Simulation summary

1. Sr2GaWO6 in P2_1/c: r2SCAN+U band gap pressure coefficient -8.9 meV/GPa, computed dE_g/d ln V 1.59 eV, computed direct-gap volume deformation potential a_V 1.60 eV, logarithmic derivative of the magnetic moment with respect to volume 0.20, incompressibility K 178 GPa
2. YPSe2S2 in P-1, electrons in the conduction band: r2SCAN + spin-orbit coupling thermopower S with 1e+18 carriers/cm³ at 900 K -694 μV/K, thermopower S with 1e+19 carriers/cm³ at 900 K -496 μV/K, thermopower S with 1e+20 carriers/cm³ at 900 K -300 μV/K, thermopower S with 1e+21 carriers/cm³ at 900 K -120 μV/K
3. SnSiO4 in P6_3: HSE06 computed electronic band gap 5.07 eV
4. Ca2YVO6 in P2_1/c: r2SCAN electron effective mass 1.50 mₑ
5. tetragonal perovskite strontium tin oxide: rigid-ion Morse (force field) volume per atom 13.4 Å³/atom; vs experiment: SrSnO3 (Pnma): volume 13.13 Å³/atom (diffraction)
6. YAlTe3 in P2_1/m: HSE06 volume per atom 36.0 Å³/atom
7. αII-oxovanadium(V) phosphate, Ti_V center, at the allowed chemical potentials that minimize its formation energy: r2SCAN+rVV10 with HSE06 band edges (remark: further charges may be stable) formation energy E_f of the defect with charge +2 for a Fermi level at the top of the valence band 0.95 eV, formation energy E_f of the defect with charge +1 for a Fermi level at the top of the valence band 1.51 eV, formation energy E_f of the defect with charge 0 for a Fermi level at the top of the valence band 2.04 eV, formation energy E_f of the defect with charge -1 for a Fermi level at the top of the valence band 2.97 eV
8. double perovskite Ba2MnMoO6 in Fm-3m: r2SCAN maximum local magnetic moment 4.13 μB, magnetisation μ_0M 0.00 T, min(E_non-FM) − E_FM -23 meV per magnetic atom; vs experiment: ordered moment 3.87 μB (for Mn, 1.5 K, neutron powder diffraction)
9. Rb3V2Cl2F5 in I4/mmm: r2SCAN+U per-atom electron population of the occupied F(2p) states 5.7, normalized first moment of the occupied F 2p projected density of states about the VBM -5.35 eV
10. chalcopyrite cadmium silicon diarsenide: r2SCAN+rVV10 lattice thermal conductivity along the a axis at 300 K from the Boltzmann transport equation with r2SCAN 7.89 W/(m·K), r2SCAN lattice thermal conductivity κ_L in the b direction at 300 K from the phonon Boltzmann equation 7.89 W/(m·K), c-axis κ_lat at 300 K from first-principles Boltzmann transport (r²SCAN) 6.81 W/(m·K), MFP below which phonons contribute 50% of κ_lat at 300 K (r²SCAN, BTE) 212.6 nm, average LTC at 300 K excluding isotope scattering, from r2SCAN Boltzmann transport calculations 7.64 W/(m·K), τ_4ph⁻¹/τ_tot⁻¹ for heat-carrying modes (r2SCAN-BTE, T = 300 K) 14.7 %
11. LaNpCl6 in P-6: r2SCAN+rVV10 electron DOS mass m_de 32 mₑ, conduction band effective density of states N_c at 300 K 4.6e+21 cm^-3, E(next same-spin CB) − E(lowest CB) 0.00 eV, m*_DOS,h 40 mₑ, valence band effective density of states N_v at 300 K 6.4e+21 cm^-3, energy separation to the next valence band of the same spin 0.00 eV
12. K2ZrH6 in Ama2: r2SCAN compression modulus 35 GPa
13. HfZnAl2 in P4/mmm, Cd_Zn center, 1 out of 8: LDA electronic density of states near the Fermi level (within about 0.4 eV) 0.268 states/eV per atom
14. GaAl3As2Sb2 in P3m1: PBEsol volume per atom 25.9 Å³/atom
15. celestine (strontium sulphate) in Pnma, Li_Sr center: r2SCAN with HSE06 band edges (remark: further charges may be stable) FWHM at 300 K of the luminescence from electron capture by a centre of charge 0 0.86 eV
16. BaMg4Zn (1 0 0) in Pmma, terminated by BaMgZn over Mg: r2SCAN E_vac − E_F 2.48 eV
17. CuAgSn in R-3m: PET-MAD-S 1.6 (machine-learned potential) volume per atom 19.3 Å³/atom
18. Rb2BiPuS4 in P2/m: r2SCAN+rVV10 mean Bader atomic volume of rubidium 27.6 Å³, mean Bader atomic volume of bismuth 22.5 Å³, mean Bader atomic volume of plutonium 20.9 Å³, mean Bader atomic volume of sulfur 32.1 Å³
19. K4EuP2S8 in Ibam: r2SCAN+rVV10 phonon free energy at 50 K 38 meV/atom, phonon free energy at 100 K 33 meV/atom, phonon free energy at 200 K 13 meV/atom, phonon free energy at 298 K -17 meV/atom, phonon free energy at 600 K -151 meV/atom, phonon free energy at 1000 K -386 meV/atom
20. Gd2La2ON3 in Pm: HSE06 electronic density of states near the Fermi level (within about 0.4 eV) 0.166 states/eV per atom, spin polarization around the Fermi energy 5.15 %, highest spin moment of any atom 7.004 μB
21. Cu3AgTiTe4 in I222: PBEsol volume per atom 24.0 Å³/atom
22. TiSnS2 in P3m1: r2SCAN+rVV10 E_f -1.12 eV per atom
23. Ca2Cu4GeSb3 in P-4m2: r2SCAN per-atom electron population of the occupied Cu(3d) states 9.8, barycentre of the filled part of the Cu 3d band referenced to the Fermi energy -3.26 eV, per-atom electron population of the occupied Ge(4s) states 1.7, barycentre of the filled part of the Ge 4s band referenced to the Fermi energy -7.98 eV, per-atom electron population of the occupied Ge(4p) states 3.1, barycentre of the filled part of the Ge 4p band referenced to the Fermi energy -3.29 eV
24. CdHgSe2 in Cm: BEEF-vdW volume per atom 31.3 Å³/atom